Calculated properties

Formula	Symmetry	System	Functional	Remark	Result	experimental value
tantalum arsenide (TaAs)	I4_1md	-	PBEsol	-	bulk modulus 191 GPa	-
Br4 Mg1 Ru1	Fdd2	-	r2SCAN+rVV10	-	crystal density 5.25 g/cm³; energy above the lowest-energy combination of other phases 153 meV/atom; cohesive energy (E_coh) 3.29 eV atom⁻¹	-
At2 Cd2 I2 O12	P2_1	-	r2SCAN+rVV10	-	crystal density 6.64 g/cm³; energy above the lowest-energy combination of other phases 12 meV/atom	-
YOCl	R-3m	-	r2SCAN+rVV10	-	E_f -3.50 eV atom⁻¹	YOCl (P4/nmm): formation enthalpy = -1020 kJ/mol (powder, 298 K, oxide melt drop solution calorimetry)
Li1 N1 Ni1	P2_1/c	-	r2SCAN+rVV10	-	E_f -0.28 eV atom⁻¹	-
Bi3 Br1 Cl3 Sb1	C2/m	-	r2SCAN+rVV10	-	volume 31.5 Å3/atom	-
AlBNP	P3m1	-1% uniaxial strain along [1-100]	PBEsol	-	lowest zone-center optical phonon frequency (negative if imaginary) 177.7 1/cm	-
Re3Al2	I4/mmm	-	r2SCAN	-	largest atomic magnetic moment 0.51 μB; magnetisation μ0M 0.13 T; modulus of the electron spin polarization P(EF) 25 %; lowest energy among non-FM spin configurations, referenced to FM 0.8 meV per magnetic atom	-
Mn1 P1 S4	P2_1/m	-	r2SCAN+rVV10	-	largest atomic magnetic moment 3.67 μB; magnetisation μ0M 0.37 T; lowest energy among non-FM spin configurations, referenced to FM 4 meV per magnetic atom	-
As1 In3 Se3	R3m	-	r2SCAN+rVV10	-	total magnetic moment per atom 0.00 μ_B/atom	-
H1 I1 V1	P6_3/mmc	-	MACE-MPA-0 (machine-learned potential)	-	lowest zone-center optical phonon frequency (negative if imaginary) -195.6 1/cm	-
Bi1 Sb1 Se1 Te2	Pm	atomically thin sheet, 1-layer	LDA	-	cleaving energy 0.42 J m⁻²	-
Ba1 Cu1 Sb1	P6_3/mmc	-	r2SCAN	-	volume 29.2 Å3/atom	-
InGaTe2	-	Ge substituting for Ga in a sheet, 11.1% Ge	PBEsol	doubtful	total magnetization of the cell 0.500 μB; highest spin moment of any atom 0.040 μB	-
N3 Np1 Sr1	Ibam	-	HSE06	-	calculated bandgap energy 1.30 eV	-
I3 Ir1 Te6	R-3c	-	r2SCAN+rVV10	-	crystal density 6.45 g/cm³; energy above the lowest-energy combination of other phases -21 meV/atom; cohesive energy (E_coh) 2.91 eV atom⁻¹	-
Cl5 Mn1 Na2	C2/m	-	r2SCAN+U	-	largest atomic magnetic moment 3.76 μB; magnetisation μ0M 0.00 T; lowest energy among non-FM spin configurations, referenced to FM -29 meV per magnetic atom	-
Ba1 Sb3 Zn3	C2/m	-	r2SCAN	-	volume 29.0 Å3/atom	-
Co9 Cu1 Fe6	P4/mmm	-	r2SCAN	-	volume 11.3 Å3/atom	-
Cu1 Eu1 Ni1 P2	I-4m2	-	r2SCAN	the magnetic order is undecided	total magnetic moment per atom 1.35 μ_B/atom	-
Al3 As3 Ga1 P1	Cm	(010) slab, film 6.0 angstroms in thickness	HSE06@PBE	-	calculated minimum direct band gap 1.059 eV	-
ZnBrCl	Pna21	-	r2SCAN	-	calculated Eg (direct) 4.15 eV	-
CsO3Br	R3m	-	PBE+D3(BJ)	-	calculated bandgap energy 4.12 eV	-
tellurium dioxide (TeO2)	I4_1/a	-	r2SCAN+rVV10	-	crystal density 5.38 g/cm³; energy above the lowest-energy combination of other phases 154 meV/atom; cohesive energy (E_coh) 3.70 eV atom⁻¹	TeO2 (P41212): cohesive energy = 241.8 kcal/mol; TeO2 (α (paratellurite), P41212): density = 6 g/cm³ (single crystal)